Calculated properties

At the hybrid DFT (HSE06) level, triclinic Cr3 Mn3 O16 W2 in P1 shows a calculated direct band gap of 1.97 eV and a calculated band gap including spin-orbit coupling of 1.91 eV.

At the the RPA on formation and cohesion (on r2SCAN's orbitals) level, orthorhombic Ir1 O1 Y3 in Cmcm shows an ACFDT-RPA formation energy of -1.69 eV per atom and an atomisation energy per atom within the random phase approximation (RPA) of 6.19 eV per atom.

At the PET-OMat-S (machine-learned potential) level, monoclinic Al1 Ga3 N3 Sb1 in Cm shows a minimum optical phonon frequency ω$_{min}$ at the Γ point (imaginary modes negative) of 110.4 cm⁻¹.

According to DFT (r2SCAN), tetragonal Ga1 Re1 Si1 in P4/nmm has a lattice constant a of 3.191 Å, a lattice constant c of 8.028 Å, a crystal density of 11.54 g/cc, a mean NN distance of 2.567 Å and an average distance from Ga to its 14 nearest neighbors of 2.831 Å. As measured, it has a = 3.194, c = 8.054 Å (primitive tetragonal, ordered MoSi2-related, single crystal, 300 K, single-crystal X-ray diffraction).

At the hybrid DFT (HSE06) level, monoclinic At2 Hg1 O2 Sr2 in C2/m shows a calculated direct band gap of 3.37 eV, a calculated band gap including spin-orbit coupling of 2.19 eV and a calculated E$_g$^dir (with SOC) of 2.61 eV.

According to DFT (r2SCAN), monoclinic Na1 O1 Zn1 in C2/m has a m$_e$*[010] of 0.24 mₑ, an effective electron mass in the c direction of 1.0 mₑ and a conduction-band effective mass along the bc-plane normal of 4.0 mₑ.

According to DFT (r2SCAN), Ir2Ga5 in C2/c has an ε″ (interband, 3 eV) of 19 and an ε″ (interband, 5 eV) of 12.

At the HSE06+SOC level, mobile holes (h⁺) in orthorhombic Ba1 O6 Sr1 Zr2 in Cmmm shows a peak τ-scaled power factor σS²/τ at 300 K of 22 ×10¹⁰ W/(m K² s), a peak τ-scaled power factor σS²/τ at 600 K of 51 ×10¹⁰ W/(m K² s) and a peak τ-scaled power factor σS²/τ at 900 K of 71 ×10¹⁰ W/(m K² s).